Calculated properties

DFT-r2SCAN run on CoRh2Pt (#123) finished: Fermi-level DOS including spin-orbit effects = 0.80 per eV per atom, SOC-corrected cohesive energy = 5.13 eV/atom
DD-r2SCANH with spin-orbit coupling run on Cs2PdTe2 (Immm) finished: theoretical band gap E_g = 1.53 eV
optB88-vdW run on La2HfZrGe2 (Immm) finished: heat of formation = -0.62 eV/atom
PBEsol+DMFT run on YCo4Ga (#216), -3% uniaxial strain along [001], other dimensions held finished: theoretical band gap E_g = 0.00 eV
r2SCAN+rVV10 run on cubic CuI (111)A/SrZn2P2 (0001) interface finished: W_sep = 0.939 J/m², shortest distance across the interface = 2.26 Å, interfacial dipole energy = 0.831 eV
DFT-PBEsol run on Sr2WAgO6 (#12), neutral strontium vacancy defect, 30-atom cell, from the pure elements finished: formation energy E_f = 7.22 eV
DFT-r2SCAN run on KNb3O8 (#63) finished: density-of-states mass of conduction electrons = 2.1 mₑ, conduction band effective density of states N_c at room temperature = 7.5e+19 cm^-3, CB1–CB2 separation = 0.03 eV, hole effective mass = 6.7 mₑ, valence band DOS mass = 10 mₑ, valence band effective density of states N_v at room temperature = 8.2e+20 cm^-3
DFT-r2SCAN run on UO3 (Pnma), (101) surface finished: surface energy per unit area = 0.61 J/m²
r2SCAN+U shifted to the HSE06 gap run on Co2Ti3W(PO4)6 (R3) finished: n_⊥c (λ = 589 nm) = 1.88, refractive index n_c at 589 nm = 0.71
DFT-HSE06 run on ordered CdSiAs0.5P1.5 (#5), silicon vacancy defect (remark: further charges may be stable) finished: (-4/-2) transition level above the valence band = 1.72 eV, (-4/-2) transition level below the conduction band = 0.19 eV
r2SCAN+U shifted to the HSE06 gap run on ZnVSiO5 (P-1) finished: static index of refraction (electronic only) = 2.03, ε_inf = 4.13, index of refraction at 589 nm = 2.12, optical birefringence (λ → ∞) = 0.267, optical anisotropy Δn (589 nm) = 0.345, Abbe number = 13
DFT-r2SCAN run on Cr3Rh5 (#65) finished: magnetization M = 0.20 μB per atom
DFT-r2SCAN run on BaMgAg2Ga (Imm2) finished: Ba 5p orbital occupancy per atom = 6.0, barycentre of the filled part of the Ba 5p band referenced to the Fermi energy = -13.85 eV, Ag 4d orbital occupancy per atom = 9.9, barycentre of the filled part of the Ag 4d band referenced to the Fermi energy = -5.03 eV, Ga 4s orbital occupancy per atom = 1.6, barycentre of the filled part of the Ga 4s band referenced to the Fermi energy = -6.09 eV
AM05 run on CaNa2SiSTe3 (#8) finished: heat of formation = -0.88 eV/atom
r2SCAN+rVV10 run on Au(111) on NbO(110) (niobium monoxide structure) finished: W_sep = 2.51 J/m², Young contact angle θ_Y = 0 °, interfacial separation = 2.21 Å
DFT-r2SCAN run on Ra2Ru7O18 (#2) finished: closest Ru–O contact distance = 1.86 Å, closest Ra–O contact distance = 2.77 Å
r2SCAN+rVV10 run on Pd4BiSb12 (#204) finished: bulk modulus = 83 GPa
r2SCAN+U run on layered LiFe(SO4)(OH) finished: closest H–O contact distance = 0.98 Å, closest S–O contact distance = 1.47 Å, closest Li–O contact distance = 1.94 Å, closest Fe–O contact distance = 2.05 Å
DFT-HSE06 run on BaMgAg2Al (Imm2) finished: theoretical band gap E_g = 0.00 eV
DFT-r2SCAN run on Zr2TaAu (#47) finished: reflectance at a wavelength of 450 nm = 52 %, reflectance at a wavelength of 550 nm = 59 %, reflectance at a wavelength of 633 nm = 61 %, reflectance at a wavelength of 650 nm = 61 %
rVV10 run on CoSn (#194) finished: DOS within ~0.2 eV of E_F = 1.021 states/eV per atom, ⟨v_F⟩ = 3.103 10⁵ m/s
RPBE run on spinel ZnCr2Se4 finished: Cr spin moment = 2.89 Bohr magnetons [expt.: ordered moment 3.04 μB (for Cr, 1.5 K, powder neutron diffraction)]
r2SCAN with HSE06 band edges run on zircon LuVO4, vanadium vacancy defect (remark: further charges may be stable) finished: (+1/+2) double donor level above the valence band = 1.76 eV, (+1/+2) double donor level below the conduction band = 2.72 eV, (-1/+1) transition level above the valence band = 2.99 eV, (-1/+1) transition level below the conduction band = 1.49 eV
DFT-r2SCAN run on La2Pd8B (#38) finished: elastic modulus c44 = 32.6 GPa, elastic modulus c55 = 31.7 GPa, elastic modulus c66 = 63.0 GPa